Simulation summary

Within DFT (r2SCAN), Hf2Rh2Au (space group P4/mbm, No. 127) is found to have a volume-normalized absorption cross section of a small nanosphere in water (400–700 nm) of 14 μm²/μm³ and a volume-normalized absorption cross section of a small nanosphere in water (700–1350 nm) of 6.3 μm²/μm³. Within hybrid DFT (HSE06), the (110) surface of Pd7SnP2 (space group Fmmm) (4.0 Å film) is found to have a WF of 4.62 eV. C7H6CuN5 (space group P21, No. 4) was studied in r2SCAN+rVV10, where its m*_DOS,h equals 19 m₀, its 300 K effective density of valence-band states NV equals 2.1e+21 cm^-3 and its splitting of the top two valence bands equals 0.00 eV. Within hybrid DFT (HSE06), PdSe2 (space group Cmce, No. 64) is found to have a calculated band gap Eg of 0.00 eV. As measured, PdSe2 (layered pentagonal, Pbca) has a band gap of 0.49 eV (300 K, photoconductor spectral response). Within DFT (r2SCAN), Ba2PdAl4Si3 (space group P-4m2, No. 115) is found to have a L* of 75, a redness (a*) of 2, a CIE b* of -5 and a C* of 5. Cs2CrTiS4 (space group Fddd, No. 70) was studied in r2SCAN+rVV10, where its magnetization equals 0.19 T. Pb substituting for In (12-fold site) in LaFeIn5 (space group P4/mmm) (1 in 20) was studied in DFT-PBEsol (remark: not the ground state), where its DOS within ~0.4 eV of EF equals 0.712 states/eV per atom, its spin polarization near EF equals -35.26 %, its net magnetic moment of the simulation cell (spin only) equals 3.867 μB and its maximum site-projected spin moment equals 1.311 μB. Within r2SCAN+rVV10 with dielectric-dependent hybrid r2SCAN band edges, a ZnGeAs2(110)/ZnSe(110) heterostructure (remark: not checked against measurements) is found to have a valence band offset (ZnGeAs2 relative to ZnSe) of 1.22 eV and a conduction band offset (ZnGeAs2 relative to ZnSe) of -0.56 eV. Within r2SCAN+rVV10, Sr5As2OS (space group P4/mmm, No. 123) is found to have an average net Bader charge per Sr atom of 1.44 e, an average net Bader charge per As atom of -2.06 e, an average net Bader charge per O atom of -1.53 e and an average net Bader charge per S atom of -1.58 e. LuPd3B (space group Pm-3m, No. 221) was studied in DFT-PBEsol (remark: doubtful), where its DOS within ~0.2 eV of EF equals 0.572 states/eV per atom. LaAuO2 (space group Immm, No. 71) (at 600 K) was studied in DFT (r2SCAN), where its phonon frequency below which 50% of the heat is carried equals 42 cm^-1 and its phonon frequency below which 90% of the heat is carried equals 151 cm^-1. Within DFT (r2SCAN), LaIrIn (space group P-62m, No. 189) (remark: metallic, and in good metals electrons carry most of the heat) is found to have a ratio of bulk to shear moduli (K/G) of 3.15, a compressional wave velocity of 3.70 km/s, a speed of sound (transverse waves) of 1.75 km/s, an average sound velocity of 1.97 km/s, a Debye temperature of 205 K and a lower limit of lattice thermal conductivity of 0.49 W/(m·K). Cs5PaO6 (space group C2/m, No. 12) was studied in hybrid DFT (HSE06), where its max abs(m) in O atomic spheres equals 0.35 μB and its max abs(m) in Pa atomic spheres equals 0.17 μB. Mobile holes (h⁺) in churchite-(Y) (YPO4·2H2O) was studied in HSE06 + spin-orbit coupling (remark: The holes are so heavy that they may hop rather than move in bands, which the calculation assumes), where its S (300 K, doping 1e+18 cm⁻³) equals 783 μV K⁻¹, its S (300 K, doping 1e+19 cm⁻³) equals 585 μV K⁻¹, its S (300 K, doping 1e+20 cm⁻³) equals 388 μV K⁻¹ and its S (300 K, doping 1e+21 cm⁻³) equals 197 μV K⁻¹. Within r2SCAN+rVV10, a (001) slab of Bi3AsSe3 (space group P21/m, No. 11) (BiSe termination above Se) is found to have a shift of the outer Bi atoms toward the vacuum, relative to the slab midplane of -0.06 Å and a shift of the outer Se atoms toward the vacuum, relative to the slab midplane of -0.02 Å. Within r2SCAN + spin-orbit coupling, holes in Ca3In2P4 (space group Pnnm) is found to have a S (900 K, doping 1e+18 cm⁻³) of 586 μV K⁻¹, a S (900 K, doping 1e+19 cm⁻³) of 397 μV K⁻¹, a S (900 K, doping 1e+20 cm⁻³) of 223 μV K⁻¹ and a S (900 K, doping 1e+21 cm⁻³) of 100 μV K⁻¹. Electron transport in AsTeS2 (space group P1, No. 1) was studied in r2SCAN + spin-orbit coupling (remark: The undoped crystal's own electrons and holes change the coefficient by 10 μV/K or more up to 10¹⁸ per cm³ at 900 K, and the second set's often at heavier doping and lower temperature too. Those values hang on the gap, and on giving electrons and holes the same relaxation time. r2SCAN usually makes a gap too narrow. HSE06 gives these bands a gap of 1.45 eV), where its S (600 K, doping 1e+18 cm⁻³) equals -578 μV K⁻¹, its S (600 K, doping 1e+19 cm⁻³) equals -380 μV K⁻¹, its S (600 K, doping 1e+20 cm⁻³) equals -191 μV K⁻¹ and its S (600 K, doping 1e+21 cm⁻³) equals -52 μV K⁻¹. WS2(0001) covered by MgSiN2(010) was studied in r2SCAN+rVV10, where its ideal work of separation (W_sep) equals 0.358 J m⁻², its shortest interfacial contact distance equals 2.94 Å and its interfacial dipole equals 0.0921 eV. Mg2CdZnS4 (space group Cm, No. 8) (Cm order) was studied in DFT-PBEsol (remark: doubtful: it relaxed to a cell whose proportions differ from the given one's by over 8%), where its energy relative to the R3m ordering equals -10.26 meV per atom. Within DFT (r2SCAN), K4NpTa3O12 (space group Im-3m, No. 229) is found to have a m*_DOS (electrons) of 11 m₀, an effective density of states in the conduction band at 300 K of 8.9e+20 cm^-3, an energy separation to the next conduction band of the same spin of 0.00 eV, a spin splitting between the conduction band edges of 0.39 eV, a valence-band hole effective mass of 6.3 m₀ and a m*_DOS,h of 4.5 m₀. Within r2SCAN + spin-orbit coupling, CoPt2Zn (space group P4/mmm) is found to have a μ_orb of Co (spins ∥ c) of 0.096 μB, a μ_orb of Pt (spins ∥ c) of 0.037 μB, a μ_orb of Co (spins ∥ [110]) of 0.036 μB and a μ_orb of Pt (spins ∥ [110]) of 0.040 μB. CaLaPd8B2 (space group P6/mmm, No. 191) was studied in DFT (r2SCAN), where its Ca 3d partial density of states at the Fermi level per eV per Ca atom equals 0.10, its La 5d partial density of states at the Fermi level per eV per La atom equals 0.26, its La 4f partial density of states at the Fermi level per eV per La atom equals 0.043, its Pd 4d partial density of states at the Fermi level per eV per Pd atom equals 0.12 and its B 2p partial density of states at the Fermi level per eV per B atom equals 0.20. A (001) slab of NbMo7 (space group P4/mmm, No. 123) (NbMo termination above 2 Mo) was studied in DFT (r2SCAN), where its WF equals 3.74 eV. chantalite (CaAl2SiO4(OH)4) (at 300 K) was studied in DFT (r2SCAN), where its phonon frequency below which 50% of the heat is carried equals 91 cm^-1.